DFT results

* Na2ClF (P4/mmm): GGA-PBEsol (remark: doubtful: the cell and its end members may not have kept one structure) energy relative to the composition-weighted average of NaCl and NaF in their Fm-3m forms 126.4 meV/atom
* Li3Sb (Fm-3m), -0.5% [111] uniaxial strain: revTPSS atomic volume 17.0 A^3/atom [measured: unstrained Li3Sb (Fm-3m): volume 17.75 Å³/atom (diffraction)]
* TlTaS3 (Pnma): r²SCAN CBM effective mass 0.89 mₑ
* rhombohedral Sb (R-3m), (0001) biaxial strain, ε = -1%: GGA-PBEsol strain-induced change in total energy 1.726 meV/atom, average in-plane stress (tensile positive) -0.873 GPa
* Ta2Co2NiGe (Cmcm): GGA-PBEsol atomic volume 12.8 A^3/atom
* NaTl-type NaIn, (001) biaxial strain, ε∥ = +2.4%, ε⊥ = 0: MACE-MPA-0 (machine-learned potential) frequency of the lowest Γ-point optical mode (negative values denote imaginary frequencies) 82.38 cm⁻¹
* ScLuF6 (P2/m): GGA-PBEsol Debye temperature ΘD from the average sound velocity 402.0 K
* CaC2 (I4/mmm): GW (G0W0@PBE) calculated smallest valence-to-conduction band gap at the same k-point 4.162 eV
* ordered Ta0.5Nb0.5PbS2 (P-6m2), SL with (m, n) = (1, 1): GGA-PBEsol mass density 7.978 g/cm^3, mean nearest-neighbor separation 2.561 Å, a 3.329 Å, c-axis length 17.71 Å, average nearest-neighbor distance around Ta (CN = 6) 2.461 Å, average nearest-neighbor distance around Nb (CN = 6) 2.463 Å
* HfScCo4Si4 (Cmmm): GGA-PBEsol mass density 7.247 g/cm^3, mean nearest-neighbor separation 2.345 Å, a 5.246 Å, lattice constant b 9.516 Å, c-axis length 5.246 Å, average nearest-neighbor distance around Sc (CN = 16) 2.946 Å
* LaNbO4 (P21/c): r²SCAN mass density 5.95 g/cm^3, E_compound − E_competing phases 27 meV/atom, cohesion energy 7.02 eV atom⁻¹ [measured: LaNbO4 (monoclinic, C2/c): density 5.906 g/cm³ (powder, X-ray density, XRD unit cell)]
* Cs2Pd2CrS4 (Cmcm): GGA-PBE mass density 4.32 g/cm^3, E_compound − E_competing phases 24 meV/atom, cohesion energy 3.59 eV atom⁻¹
* LiMg3CoO5 (R3m): r2SCAN+rVV10 atomic volume 8.9 A^3/atom
* NbO2Cl (P21/m): HSE06 calculated direct band gap 4.12 eV
* half-Heusler ScAuSn: r2SCAN+rVV10 net magnetic moment μ 0.00 μB per atom
* RuAgCu2 (P3m1): r²SCAN average DOS within approximately ±0.2 eV of the Fermi level 0.752 states/eV per atom, mean magnitude of the group velocity on the Fermi surface 4.482 10⁵ m/s, Hill shear modulus 53.24 GPa, Young's modulus (Voigt–Reuss–Hill average) 144.9 GPa, C11 277.0 GPa, C12 175.9 GPa
* Cd2P2Se6 (R-3): HSE06+D3 net magnetic moment μ 0.00 μB per atom
* MnCrVO4 (Imma): r²SCAN atomic volume 10.8 A^3/atom
* Na2ZrWN4 (I-4): G0W0@r2SCAN, before the exciton calculated fundamental gap from G0W0 without electron–hole interaction 3.88 eV
* LiHg2In (Fm-3m): LDA net magnetic moment μ 0.00 μB per atom
* CSi3 (P-4m2): GFN1-xTB (tight binding) atomic volume 16.0 A^3/atom
* B1 ZnO: GGA-PBEsol atomic volume 9.7 A^3/atom [measured: ZnO (P63mc): volume 11.80 Å³/atom (diffraction)]
* AgCuAl (F-43m): revPBE average DOS within approximately ±0.2 eV of the Fermi level 0.398 states/eV per atom, mean magnitude of the group velocity on the Fermi surface 11.12 10⁵ m/s
* NiSnS (Pca21): r²SCAN ΔHf -0.41 eV atom⁻¹